First-principles data

Zr6HfSc2N9 (P-31m); r²SCAN; net spin moment: 0.00 μ_B/atom
Ru3V2Zr (P4/mmm); r²SCAN; absorption cross section per particle volume (C_abs/V) for a small sphere immersed in water, 400 to 700 nm: 6.5 μm²/μm³; absorption cross section per particle volume (C_abs/V) for a small sphere immersed in water, 700 to 1350 nm: 3.3 μm²/μm³
Pt3Ti2Sc3 (P6_3/mcm); r²SCAN; E_f: -1.04 eV atom⁻¹
NiCe (Cmcm), +1% [010] uniaxial strain; PBEsol+SOC; mean density of states in a window of roughly ±0.2 eV centred on E_F: 2.717 states/eV per atom; avg. Fermi velocity v_F: 1.189 10⁵ m/s
GaIn3As2Sb2 (Amm2), Cd atom occupying an In lattice site (CdIn) (site 2 of 2), sublattice concentration 1/12; HSE; computed electronic gap between occupied and empty levels: 0.000 eV
C9H13ClCuN2O3 (P2_1); r2SCAN+rVV10; shortest H–O distance: 0.98 angstrom; shortest H–C distance: 1.08 angstrom; shortest C–O distance: 1.27 angstrom; shortest N–C distance: 1.31 angstrom; shortest N–Cu distance: 1.91 angstrom; shortest Cu–Cl distance: 2.22 angstrom
As4Se3 (tetraarsenic triselenide) (R-3m), under 4.5 GPa; HSE06+D3(BJ); V/N: 19.7 Å3/atom
Mo4Ta3Ti2 (I4/mmm), spin-orbit: if heavy; the Boltzmann equation for a metal (r2SCAN, scaled by Ziman's formula, with PBEsol's spin-orbit correction); phonon-limited resistivity at 77 K from the Ziman formula (r2SCAN, including any spin-orbit correction): 4.89 μΩ cm
InSiSe3 (C2/m), Se vacancy, site 4i at 0.31 0 0.39; r2SCAN+rVV10 with HSE06 band edges (remark: further charges may be stable; From another starting structure this defect rearranged the whole cell, so a lower form exists, its energies are upper limits, and its levels may be wrong); double donor level (+/2+) above E_v: 0.01 eV; double donor level (+/2+) below E_c: 1.24 eV; donor level (0/+) above E_v: 0.21 eV; donor level (0/+) below E_c: 1.04 eV
Cu2GeSe4 (I-42m); HSE; computed bandgap energy: 0.00 eV
MgNiSi2 (P21/m); r²SCAN; modulus of rigidity (G): 48.1 GPa; Young's modulus E: 126 GPa; Poisson's ratio σ: 0.32; ρ_calc: 3.92 g cm⁻³; inverse volume compressibility: 109 GPa; universal anisotropy index (5G_V/G_R + K_V/K_R − 6): 2.8
Ni3Hf (P6_3/mmc); r²SCAN; unscreened plasma frequency: 2.46 eV; Fermi velocity v_F (rms): 3.01 ×10⁵ m/s; bulk resistivity × electron mean free path: 33.8 ×10⁻¹⁶ Ω m²; smallest principal plasma frequency: 2.17 eV; largest intraband plasma frequency: 2.95 eV; product of resistivity and electron mean free path along the most favourable axis: 19.6 ×10⁻¹⁶ Ω m²
MgCdGe2As4 (I-4), -1% uniaxial strain along [100]; HSE; computed direct band gap: 1.062 eV; strain energy: 0.464 meV atom⁻¹; uniaxial stress (tension positive): -0.588 GPa
AgKCsAs (Ama2); HSE; transverse elastic wave velocity in the polycrystal: 1.230 km/s; Debye characteristic temperature from elastic data: 126.3 K
BiSr3N (P6_3/mmc); HSE; computed direct band gap: 0.90 eV; computed E_g (with SOC): 0.61 eV; computed direct gap E_g,dir with spin-orbit coupling included: 0.61 eV [measured: BiSr3N (Pm-3m): band gap 0.89 eV (powder, diffuse reflectance)]
Al10MgO16 (R3m); r²SCAN; thermal expansion coefficient along the a axis at 300 K: 5.2 10⁻⁶/K; linear thermal expansion coefficient α_b at 300 K: 5.2 10⁻⁶/K; α_c(300 K): 4.7 10⁻⁶/K
Ta5Mn4Pd (P4/mmm); r²SCAN; Bader partial charge averaged over Ta sites: 0.78 e; Bader partial charge averaged over Mn sites: -0.72 e; Bader partial charge averaged over Pd sites: -1.02 e
(100)-oriented 9M-barium iridate surface, top layer Ba, then O; r²SCAN; outward shift δz of outer Ba atoms with respect to mid-slab: -0.32 angstrom
GaPt2Ba2 (C2/c); r²SCAN (remark: metallic, and in good metals electrons carry most of the heat); Pugh's ratio B/G: 2.59; longitudinal wave speed c_L: 3.14 km/s; shear sound velocity: 1.58 km/s; average sound velocity: 1.78 km/s; Debye temperature θ_D: 179 K; minimum lattice thermal conductivity κ_min: 0.40 W m-1 K-1
TaNb2Sn (Ama2); r²SCAN; avg. Im ε_inter for λ from 800 to 2500 nm: 40
BaZrO3 (barium zirconate) (I4/mcm), Ni atom occupying a Zr lattice site (NiZr), at the allowed chemical potentials that minimize its formation energy; r2SCAN with HSE06 band edges (remark: further charges may be stable); energy of defect formation with the Fermi level at the gap centre: 0.33 eV
Ca4NBiTe (Cmcm); HSE; computed bandgap energy: 1.34 eV
YRbTe2 (P6_3/mmc); r2SCAN with spin–orbit coupling; intrinsic thermopower at 900 K with a scattering rate proportional to the density of states: 302 μV/K
CuAsO4 (C2/m), N atom occupying an O lattice site (NO), Wyckoff position 4i (0.44, 0, 0.14); r2SCAN+rVV10 with HSE06 band edges (remark: further charges may be stable); double donor level (+/2+) above E_v: 1.25 eV; double donor level (+/2+) below E_c: 0.90 eV
Sr7H12Cl2 (P-6); r²SCAN; m_e*: 3.00 m_0
VTa2HfO8 (C222); r²SCAN; lattice parameter along the a axis: 5.591 angstrom; length of lattice vector b: 10.02 angstrom; c lattice constant: 5.597 angstrom; ρ_calc: 7.621 g cm⁻³; mean nearest-neighbor separation: 1.999 angstrom; smallest first-neighbour distance of oxygen: 1.973 angstrom
InCsO (Cmce); r2SCAN+rVV10; absorption cross section per particle volume (C_abs/V) for a small sphere immersed in water, 400 to 700 nm: 25 μm²/μm³; absorption cross section per particle volume (C_abs/V) for a small sphere immersed in water, 700 to 1350 nm: 3.4 μm²/μm³
tetragonal Ga2AsP(100) [zincblende (110)] on a NaCl-type LuN(100) substrate; r2SCAN+rVV10; work per unit area to separate the interface into two free surfaces: 0.744 J/m²; shortest interatomic distance across the interface: 2.03 angstrom; interface dipole Δ: 1.35 eV
NbS2 (niobium disulfide) (P6_3/mmc), with the lattice vectors of NbSe2; SCAN+rVV10; mean density of states in a window of roughly ±0.4 eV centred on E_F: 0.636 states/eV per atom
AgPdY2 (Fm-3m); r²SCAN; imaginary part of the interband dielectric function at 3 eV: 4.9; imaginary part of the interband dielectric function at 5 eV: 7.5
ZnRh3Y2Si4 (P-4m2); r²SCAN; E_f: -0.94 eV atom⁻¹
HfCoGe (Pnma); DFT-LDA; computed bandgap energy: 0.00 eV